Task: estimate the vdW-DF result for FeCo2Ge (P4/mmm) (remark: doubtful: it includes the strain energy of another functional's geometry).
Answer: formation enthalpy 0.05 eV atom⁻¹
In the lab, FeCo2Ge (Fm-3m) shows a formation enthalpy of -46.39 kJ/mol (powder, 298 K, high-temperature direct synthesis calorimetry).

Q: What does r2SCAN+U+rVV10 give for K3NaVCl6 (R-3c)?
A: The formation enthalpy is -2.07 eV atom⁻¹.

Task: estimate the r2SCAN meta-GGA result for Ni6PtPd (Cm).
Answer: formation enthalpy -0.03 eV atom⁻¹

Task: estimate the r2SCAN+rVV10 result for Mg2SnS4 (Fd-3m).
Answer: formation enthalpy -1.16 eV atom⁻¹